Simulation summary

r2SCAN+rVV10 run on monoclinic dibismuth triselenide (space group Cm, No. 8) (remark: without LO-TO splitting) finished: highest zone-center phonon = 161 cm⁻¹; vs measured: Bi2Se3 (R-3m): highest zone-centre phonon 174.5 cm⁻¹ (single crystal, Raman scattering)
LDA run on tetragonal ordered In₀.₂₅Ga₀.₅Al₀.₂₅P (space group P4̄m2, No. 115) (remark: doubtful) finished: electron effective mass = 0.33 electron masses
r²SCAN run on monoclinic antimonic oxide (space group C2/c, No. 15) finished: density = 5.23 g/cm³, energy above competing phases = 112 meV/atom, cohesive energy = 4.06 eV/atom; vs measured: Sb2O5 (cubic): cohesive energy 4.0952 eV per atom (0 K)
HSE06 run on tetragonal AlLa₂O₃N (space group P4/nmm, No. 129) finished: theoretical least direct gap = 2.79 eV
r²SCAN run on orthorhombic Al₃B₅N₈ (space group Pmm2, No. 25), P = 3 GPa finished: electron effective mass = 0.79 electron masses
r2SCAN+rVV10 run on monoclinic TaLi₄O₄F (space group C2/m, No. 12) finished: magnetic moment = 0.00 μB per atom
PBEsol run on cubic ordered Ba₀.₅Sr₀.₅Hf₀.₅Ti₀.₅O₃ (space group F4̄3m, No. 216) finished: mean electronic relative permittivity = 5.397
HSE06+D3 run on monoclinic Hg₂I₂ClF (space group Cm, No. 8) finished: volume = 30.6 Å³ per atom
PBEsol run on B1 common salt finished: electron effective mass = 0.39 electron masses
r²SCAN run on tetragonal RhCo₂Fe₃Si₂ (space group P4̄m2, No. 115) finished: formation energy = -0.42 eV per atom
HSE06 run on monoclinic Sr₈H₈I₅Br₃ (space group Pm, No. 6) finished: theoretical band gap = 4.26 eV
HSE06, on the structure from r2SCAN, of the electrons alone, at long wavelengths run on cubic TlNaRb₂F₆ (space group Fm3̄m, No. 225) finished: refractive index in HSE06 = 1.458, birefringence in HSE06 = 0.000
r2SCAN+U run on rhombohedral molybdenum(III) fluoride (space group R3̄c, No. 167) finished: largest atomic moment = 1.75 μB, magnetisation = 0.00 T, lead of parallel spins over the best other order = -12 meV per magnetic atom; vs measured: ordered moment 3 μB (distorted ReO3 type, for Mo)
Tersoff (force field) run on tetragonal beryllium monoxide (space group P4₂/mnm, No. 136), +2.25% shear, axes [100] and [001] finished: energy relative to the unstrained cell = 2.080 meV/atom, shear stress = 3.730 GPa
r2SCAN+rVV10 run on orthorhombic ZrSb (space group Cmcm, No. 63) (remark: the magnetic order is undecided) finished: largest atomic moment = 0.06 μB, magnetisation = 0.02 T, size of the spin polarisation at Fermi level = 23 %, lead of parallel spins over the best other order = 0.0 meV per magnetic atom
PBE+U run on monoclinic OsNiNa₂O₆ (space group P2₁/c, No. 14) finished: volume = 11.4 Å³ per atom
r²SCAN run on triclinic Ag₃F₈ (space group P1̄, No. 2) finished: theoretical band gap = 0.58 eV
HSE06 run on monoclinic RuO₄Se (space group C2/m, No. 12) finished: theoretical band gap = 2.24 eV
PBEsol run on trigonal ordered Sc₀.₅Ga₀.₅N (space group P3m1, No. 156), ε_biax = +3% in the (0001) plane finished: strain normal to the (0001) plane = -4.519 %
r2SCAN+U+rVV10 run on LiTl2FeCl6 (space group R-3m) finished: density = 4.82 g/cm³, energy above competing phases = -10 meV/atom
PBE run on L21 GaTaFe₂ finished: density = 11.64 g/cm³, cohesive energy = 5.46 eV/atom, states at Fermi level = 0.05 per eV per atom
r2SCAN, static, by perturbation theory run on orthorhombic niobium dioxychloride (space group Ama2, No. 40) finished: powder-averaged static d = 12.90 pm/V, largest static d for like polarisations = 27.17 pm/V
r²SCAN run on orthorhombic PdSr₂LiH₅ (space group Pmmm, No. 47) finished: volume = 12.5 Å³ per atom
r2SCAN+D4 run on monoclinic ThTe₂I₂ (space group C2/m, No. 12) finished: holes' least distance to the next band, among the states near their edge = 0.25 eV, hole mass in the lightest direction = 0.81 mₑ, hole mass in the heaviest direction = 43.95 mₑ, holes' distance to the next band at their edge = 0.41 eV, mean hole mass within the layers = 2.43 mₑ, distance from the electrons' edge to the other spin's = 0.00 eV